1. AuTi in P4/mmm: r²SCAN unscreened Drude plasma frequency ħω_p 5.91 eV, smallest eigenvalue of the unscreened plasma frequency tensor 5.32 eV, lowest plasmon frequency 11.92 eV, −ε′/ε″ (633 nm) 0.07, solar energy absorption of an opaque layer 40 %, visible light transmittance of a 10 nm film 29 %
2. Pm-3m LaAlO3(110) on R-3m GeSb2Te4(0001): r2SCAN+rVV10 with HSE06 band edges VBM of LaAlO3 relative to GeSb2Te4 -2.84 eV, CBM of LaAlO3 relative to GeSb2Te4 1.80 eV
3. Na3LiCl4 in Imm2: HSE06 average volume per atom 26 A^3/atom
4. Mg6AgTl in P-6m2: r²SCAN average volume per atom 21 A^3/atom
5. body-centered cubic metallic lithium, under uniaxial strain of +2.4% in the [001] direction, other dimensions fixed: r²SCAN calculated band gap Eg 0.0 eV; vs measured: unstrained Li (bcc, Im-3m): band gap 0 eV (a metal, no gap)
6. Rb2Hg2PdBr8 in C2/m: r2SCAN + SOC (remark: The undoped crystal's own electrons and holes change the coefficient by 10 μV/K or more up to 10¹⁸ per cm³ at 900 K, and the second set's often at heavier doping and lower temperature too. Those values hang on the gap, and on giving electrons and holes the same relaxation time. r2SCAN usually makes a gap too narrow; The holes are so heavy that they may hop rather than move in bands, which the calculation assumes) S_undoped(900 K) with DOS scattering -972 uV/K
7. C2H5N11O2 in P-1: r2SCAN+rVV10 average volume per atom 10 A^3/atom; vs measured: volume 10.44 Å³/atom (153 K, diffraction)
8. MoCa3N4 in Pmn21, at T = 600 K: r²SCAN median mean free path of heat-carrying phonons 21 nm, median speed of heat-carrying phonons 3.7 km s⁻¹, median lifetime of heat-carrying phonons 6.1 ps
9. MnZnO2 in Pna21: r²SCAN E_f -1.8 eV per atom
10. a-Si25.7Zn11.5O62.8: r2SCAN+rVV10 (remark: a learned potential made the glass) cv (harmonic, 100 K) 0.262 J g⁻¹ K⁻¹, cv (harmonic, 150 K) 0.386 J g⁻¹ K⁻¹, cv (harmonic, 200 K) 0.488 J g⁻¹ K⁻¹, cv (harmonic, 250 K) 0.572 J g⁻¹ K⁻¹, cv (harmonic, 300 K) 0.642 J g⁻¹ K⁻¹, cv (harmonic, 400 K) 0.746 J g⁻¹ K⁻¹
11. tin monotelluride (SnTe) in Pnma, cobalt dopant on a tin site: r2SCAN+rVV10 with HSE06 band edges acceptor level (0/−) above Ev 0.29 eV, acceptor level (0/−) below Ec 0.17 eV
12. ZrScN2 in I41/amd, spin-orbit: if heavy: phonons alone in r2SCAN, at 300 K intrinsic (phonon-limited) resistivity ρ at 300 K 13.02 μΩ·cm, electron MFP at 300 K (r²SCAN, incl. SOC correction if any) 9.2 nm